Calculated properties

CuTe in P4₂/mnm by SevenNet-0 (machine-learned potential) => cell volume per atom 25.5 Å³ per atom [experimental value: CuTe (Pmmn): volume = 21.37 Å³/atom (diffraction)]
Sr6UO8 in Fm-3m by r2SCAN+U => frequency of the highest phonon mode 551 1/cm, phonon band centre 233 1/cm, Debye temperature from the mean lattice vibrational frequency 446 K, widest gap in the phonon density of states 44 1/cm, vibrational energy at 0 K 43.3 meV atom⁻¹, specific heat capacity at constant volume cV (T = 298 K) 0.371 kJ/(kg K)
Sr6CdSn(BO3)6 in R-3, holes by HSE06+SOC (remark: The holes are so heavy that they may hop rather than move in bands, which the calculation assumes) => thermoelectric power (TEP) at 900 K with doping of 1e+18 per cubic centimetre 844 uV/K, thermoelectric power (TEP) at 900 K with doping of 1e+19 per cubic centimetre 646 uV/K, thermoelectric power (TEP) at 900 K with doping of 1e+20 per cubic centimetre 447 uV/K, thermoelectric power (TEP) at 900 K with doping of 1e+21 per cubic centimetre 248 uV/K
NiRu₂Y₃ in P4/mmm by r²SCAN => formation enthalpy -0.34 eV/atom
Fe₂Ir₅V in Fmm2 by r²SCAN (remark: metallic, and in good metals electrons carry most of the heat) => Pugh ratio (K/G) 2.24, longitudinal wave velocity 5.16 km/s, transverse speed of sound 2.73 km/s, average sound velocity 3.05 km/s, Debye temperature θD 381 K, minimal lattice thermal conductivity (k_min) 1.0 W/m-K
Ag₂BiNi₃ in P6̄m2, on the lattice of Ni3In2Bi by HISS => lowest ω_opt(Γ) (< 0 if imaginary) 18.87 1/cm
AlCu₂Se₄Tl in I4̄2m by HSE => calculated Eg (direct) 0.546 eV, hole conductivity effective mass (directional harmonic mean) 0.237 m_e
BaNi2S4 in P21/m by r²SCAN => K0 56 GPa
Ba₂Te₅ZnZr in Cmc2₁ by r2SCAN+rVV10 => zz component of the Zn electric-field-gradient tensor in its principal axis system 5.68 ×10²¹ V/m², Zn quadrupolar asymmetry parameter ηQ 0.43, Zn NQCC (absolute value) 16.7 MHz, maximum zinc nuclear quadrupole resonance (NQR) frequency 4.86 MHz, zz component of the Zr electric-field-gradient tensor in its principal axis system -5.23 ×10²¹ V/m², Zr quadrupolar asymmetry parameter ηQ 0.05
BaGa₂Si₂ in Pnma by HSE => calculated band gap 0.00 eV
C₂H₈Cl₃CuN in C2/c by r2SCAN+rVV10 => largest on-site spin moment (sphere-integrated) 0.58 μB, ΔE (lowest non-altermagnetic order minus lowest altermagnetic order) -1.8 meV per magnetic atom
BTi in I4₁/amd by r²SCAN => formation enthalpy -0.87 eV/atom [experimental value: BTi (orthorhombic, Pnma): formation enthalpy = -160.2 kJ/mol (298 K)]